We ran r2SCAN on orthorhombic Ga5Rh2Sc5 in Immm and found that its second-order elastic constant C44 is 50.1 GPa, its second-order elastic constant C55 is 81.0 GPa and its second-order elastic constant C66 is 58.0 GPa.
We ran r2SCAN on SrCu2In3 in P6/mmm and found that its real part of the dielectric function at 633 nm is -10 and its imaginary relative permittivity (2nk) at 633 nm is 17.
When tetragonal Zn2PBr in I-42d is calculated with RS-DDH, the calculated smallest valence-to-conduction band gap at the same k-point is 3.049 eV.
We ran r2SCAN+rVV10 on SrCa5Br12 in C2/m and found that its formation energy per atom is -2.31 eV atom⁻¹.
When tetragonal Bi3Ba4KO in I4/mcm is calculated with r2SCANh, the optical permittivity ε_opt is 7.33, the minimum optical phonon frequency at q = 0 is 42 cm^-1 and the maximum phonon frequency ω_max at Γ (with NAC) is 320 cm^-1.
When BaMg2Sn in P4/nmm is calculated with r2SCAN, the cell volume per atom is 30.9 Å³/atom.
We ran r2SCAN on orthorhombic RbAsO2 in Pbcm (absolute temperature 300 K) and found that its median phonon group velocity (heat-carrying modes, minimum-κ direction) is 1.2 km/s and its median lifetime of heat-carrying phonons along the direction of lowest thermal conductivity is 11 ps.
When interstitial La in LaTmO3 in Pnma is calculated with DD-RSH-CAM (remark: further charges may be stable; 4f levels left out), the transition level ε(+3/+1) measured from the VBM is 5.22 eV, the transition level ε(+3/+1) measured down from the CBM is 2.53 eV, the transition level ε(+1/0) measured from the VBM is 5.31 eV, the donor ionization energy (+1/0) is 2.44 eV, the acceptor ionization energy (0/-1) is 5.50 eV and the transition level ε(0/-1) measured down from the CBM is 2.25 eV.
When Bi on Se's site in rhombohedral Bi2Se3 in R-3m (site 6c at 0 0 0.21, in the growth that favours it most) is calculated with r2SCAN+rVV10 with HSE06 band edges, the energy of defect formation with the Fermi level at the gap centre is 0.68 eV.
When Cs2Nb3O5Cl7 in C2/c is calculated with r2SCAN+rVV10, the dE_g/dP is 41.1 meV/GPa, the calculated bandgap volume deformation potential α_V is -1.19 eV, the calculated direct band gap deformation potential ∂E_g,dir/∂ln V is -1.19 eV and the bulk modulus of elasticity is 28.9 GPa.
When orthorhombic VRhO4 in Cmcm (absolute temperature 600 K) is calculated with r2SCAN, the 50% thermal conductivity accumulation frequency at 100 nm grain size is 101 cm^-1 and the 90% thermal conductivity accumulation frequency at 100 nm grain size is 274 cm^-1.
We ran r2SCAN+rVV10 on cubic HfO2(111) with a monoclinic Nb6C5(11-1) overlayer and found that its minimum distance across the interface d_min is 2.09 angstrom and its interface dipole is -0.23 eV.
When rhombohedral NbLi6Te4I3 in R3 is calculated with r2SCAN, the density ρ is 3.73 g/cc and the atomisation energy per atom is 3.08 eV atom⁻¹.
We ran r2SCAN on Ti3Ni4 in R-3 and found that its cell volume per atom is 12.9 Å³/atom. Measurements on it find a volume of 13.03 Å³/atom (293 K, diffraction).
When tetragonal Fe2Nd2O3Se2 in I4/mmm (absolute temperature 300 K) is calculated with r2SCAN, the cubic anharmonic force as a percentage of the harmonic force at classical thermal displacements is 19, the 4ph percentage of the scattering rate of heat-carrying modes is 16 and the percentage contribution of tunneling to thermal conductivity is 4.
We ran r2SCAN on barite-type CrPbO4 and found that its electron density-of-states effective mass is 1.3 m0, its N_c at room temperature is 3.8e+19 per cm³, its ΔE to next CB is 0.14 eV, its m_h is 2.4 m0, its hole density-of-states effective mass is 6.8 m0 and its effective density of states in the valence band at room temperature is 4.5e+20 per cm³.
We ran r2SCAN with HSE06 band edges on the Si(100)–CoSi2 interface, with Ge segregation (remark: this method failed its lab check) and found that its E_c − E_F at the interface is 0.61 eV and its E_F − E_v at the interface is 0.51 eV.
When tetragonal FeTa5 in P4/mmm is calculated with r2SCAN, the Fe-site μ_spin magnitude (incl. SOC) is 1.74 Bohr magnetons.
We ran r2SCAN with spin–orbit coupling on mobile electrons in tetragonal ordered MgSe0.5S0.5 in P-4m2 and found that its 300 K Seebeck coefficient when doped to 1e+18 carriers per cubic centimeter is -329 μV K⁻¹, its 300 K Seebeck coefficient when doped to 1e+19 carriers per cubic centimeter is -148 μV K⁻¹ and its 300 K Seebeck coefficient when doped to 1e+20 carriers per cubic centimeter is -44 μV K⁻¹.
When triclinic C17H12BrF5N2 in P1 is calculated with r2SCAN+rVV10, the effective hole mass 19° away from the [111] direction is 8.4 m0, the effective hole mass 16° away from the [11−1] direction is 19 m0 and the effective hole mass 20° away from the [1−1−1] direction is 46 m0.
We ran HSE06+D3 on orthorhombic ErSi in Cmcm and found that its unit cell dimension a is 4.161 angstrom, its lattice parameter b is 10.257 angstrom and its c-axis lattice parameter is 3.722 angstrom. Measurements on it find a = 4.195, b = 10.353, c = 3.779 Å (diffraction, on the paper's own axes).
We ran r2SCAN+U on monoclinic MoV2O8 in P2_1/m and found that its shear modulus is 28 GPa and its E is 71 GPa.
When zinc-blende Si0.5Ge0.5 in F-43m (ε_biax = -1.2% in the (110) plane) is calculated with Tersoff (force field) (remark: without LO-TO splitting), the top zone-centre optical mode is 460 cm^-1. In experiments on Si0.5Ge0.5 (diamond-type random alloy, Fd-3m), the highest zone-centre phonon is 490 cm⁻¹ (film, 300 K, Raman scattering).
We ran r2SCAN+U on monoclinic V2FeO6 in C2/m and found that its average iron spin moment with its induced spin polarisation included is 4 Bohr magnetons.